Computed values

Q: What does HSE06 give for Ra2ZrO4 (space group P21/c)?
A: The theoretical direct band gap is 4.72 eV, the volumetric mass density is 6.95 g/cm3 and the formation energy with respect to competing phases is 118 meV/atom.

Task: estimate the HSE06 result for tetragonal V<sub>2</sub>O<sub>5</sub> (vanadium oxide) (space group P4<sub>2</sub>/mbc, no. 135).
Answer: theoretical direct band gap 2.74 eV
When V2O5 (Pmmn) is measured, the smallest direct gap is 2.3 eV (powder, diffuse reflectance).

Q: What does HSE06 give for orthorhombic In<sub>4</sub>Te<sub>3</sub>Se (space group Pmn2<sub>1</sub>, no. 31)?
A: The theoretical direct band gap is 0.77 eV, the theoretical E<sub>g</sub>^SOC is 0.45 eV and the theoretical spin-orbit-corrected direct band-gap energy is 0.75 eV.

Q: What does r2SCAN+U give for orthorhombic Na<sub>2</sub>TlCrF<sub>8</sub> (sodium thallium chromium fluoride) (space group Cmmm, no. 65)?
A: The theoretical direct band gap is 1.87 eV and the theoretical E<sub>g</sub>^SOC is 1.81 eV.

Task: estimate the HSE06 result for rhombohedral KPuS<sub>2</sub> (potassium plutonium sulfide) (space group R-3m, no. 166).
Answer: theoretical direct band gap 2.32 eV

Task: estimate the r2SCAN+rVV10 result for 3R-NbS<sub>2</sub>.
Answer: theoretical direct band gap 0.32 eV

Task: estimate the HSE06 result for MoO3 (space group Pc).
Answer: theoretical direct band gap 3.61 eV and theoretical E<sub>g</sub>^SOC 3.48 eV
Experiment gives MoO3 (orthorhombic alpha-MoO3, Pnma) a smallest direct gap of 3.2 eV (nanostructure, diffuse reflectance spectroscopy) and a band gap of 3.2 eV.

Q: What does r²SCAN give for monoclinic BaPm<sub>2</sub>F<sub>8</sub> (barium promethium fluoride) (space group C2/m, no. 12) (remark: 4f levels left out)?
A: The theoretical direct band gap is 7.80 eV.

Q: What does r2SCANh give for monoclinic Tb<sub>4</sub>As<sub>2</sub>Se<sub>3</sub> (space group Cm, no. 8) (remark: 4f levels left out)?
A: The theoretical direct band gap is 1.28 eV and the theoretical E<sub>g</sub>^SOC is 0.73 eV.

Task: estimate the r2SCAN+rVV10 result for K2CdGeTe4 (space group I-42m).
Answer: theoretical direct band gap 0.84 eV and theoretical E<sub>g</sub>^SOC 0.58 eV

Task: estimate the HSE06 result for rhombohedral K-Ag-Bi compound K<sub>3</sub>Ag<sub>3</sub>Bi<sub>2</sub> (space group R-3m, no. 166).
Answer: theoretical direct band gap 1.49 eV

Task: estimate the r2SCAN+rVV10 result for monoclinic Na<sub>3</sub>GdAt<sub>6</sub> (space group C2, no. 5).
Answer: theoretical direct band gap 2.27 eV and theoretical E<sub>g</sub>^SOC 1.29 eV

Task: estimate the r2SCAN+rVV10 result for monoclinic GeNbSbO<sub>5</sub> (space group P2<sub>1</sub>, no. 4).
Answer: theoretical direct band gap 0.11 eV

Q: What does HSE06 give for monoclinic Ag<sub>2</sub>SiS<sub>3</sub> (space group Cc, no. 9)?
A: The theoretical direct band gap is 2.55 eV and the theoretical E<sub>g</sub>^SOC is 2.47 eV.

Task: estimate the HSE06 result for orthorhombic Na<sub>2</sub>ZnSi<sub>2</sub>O<sub>6</sub> (space group Fdd2, no. 43).
Answer: theoretical direct band gap 5.92 eV and theoretical E<sub>g</sub>^SOC 5.88 eV

Task: estimate the r²SCAN result for K3LiMgTi4Te9 (space group P3m1).
Answer: theoretical direct band gap 0.36 eV

Q: What does HSE06 give for monoclinic UTiI<sub>6</sub> (uranium titanium iodide) (space group C2/m, no. 12)?
A: The theoretical direct band gap is 1.40 eV.

Task: estimate the HSE06 result for tetragonal K<sub>2</sub>OsCl<sub>4</sub>F<sub>2</sub> (space group I4/mmm, no. 139).
Answer: theoretical direct band gap 2.27 eV

Q: What does HSE06 give for orthorhombic UVO<sub>5</sub> (uranium vanadium oxide) (space group Pbcm, no. 57)?
A: The theoretical direct band gap is 2.24 eV.

Task: estimate the HSE06 result for monoclinic CaSnTe<sub>2</sub> (calcium tin telluride) (space group Pm, no. 6).
Answer: theoretical direct band gap 0.56 eV

Task: estimate the r2SCAN+rVV10 result for monoclinic CuMgInTe<sub>3</sub> (copper magnesium indium telluride) (space group Cm, no. 8).
Answer: theoretical direct band gap 0.86 eV

Q: What does HSE06 give for monoclinic CuMgCoF<sub>6</sub> (copper magnesium cobalt fluoride) (space group C2/c, no. 15)?
A: The theoretical direct band gap is 4.01 eV.

Q: What does HSE06 give for rosenhahnite (Ca<sub>3</sub>Si<sub>3</sub>O<sub>8</sub>(OH)<sub>2</sub>)?
A: The theoretical direct band gap is 6.76 eV and the theoretical E<sub>g</sub>^SOC is 6.63 eV.

Task: estimate the HSE06 result for rhombohedral YCr(BO<sub>3</sub>)<sub>2</sub> (space group R-3, no. 148).
Answer: theoretical direct band gap 5.01 eV

Q: What does HSE06 give for orthorhombic In<sub>2</sub>TiO<sub>5</sub> (indium titanium oxide) (space group Cmcm, no. 63)?
A: The theoretical direct band gap is 4.48 eV and the theoretical E<sub>g</sub>^SOC is 4.17 eV.

Task: estimate the HSE06 result for La2Ti4O11 (space group C2/c).
Answer: theoretical direct band gap 4.91 eV and theoretical E<sub>g</sub>^SOC 4.87 eV

Task: estimate the HSE06 result for Mn2Nb3VO12 (space group Pc).
Answer: theoretical direct band gap 2.21 eV

Q: What does HSE06 give for CsRbPtF6 (space group P-31c)?
A: The theoretical direct band gap is 5.09 eV, the theoretical E<sub>g</sub>^SOC is 4.79 eV and the theoretical spin-orbit-corrected direct band-gap energy is 4.79 eV.

Task: estimate the HSE06 result for tetragonal Tl<sub>2</sub>CdSiSe<sub>4</sub> (space group I-42m, no. 121).
Answer: theoretical direct band gap 1.26 eV, theoretical E<sub>g</sub>^SOC 1.04 eV and theoretical spin-orbit-corrected direct band-gap energy 1.04 eV

Q: What does HSE06 give for monoclinic Na<sub>2</sub>NiRh<sub>2</sub>Se<sub>6</sub> (sodium nickel rhodium selenide) (space group C2/m, no. 12)?
A: The theoretical direct band gap is 1.09 eV, the theoretical E<sub>g</sub>^SOC is 0.65 eV and the theoretical spin-orbit-corrected direct band-gap energy is 0.95 eV.

Task: estimate the r2SCAN+U result for orthorhombic Ba<sub>2</sub>BiCoO<sub>5</sub> (barium bismuth cobalt oxide) (space group Cmc2<sub>1</sub>, no. 36).
Answer: theoretical direct band gap 1.49 eV and theoretical E<sub>g</sub>^SOC 1.43 eV

Task: estimate the HSE06 result for trigonal TlScVCl<sub>6</sub> (thallium scandium vanadium chloride) (space group P-31c, no. 163).
Answer: theoretical direct band gap 3.22 eV and theoretical E<sub>g</sub>^SOC 3.19 eV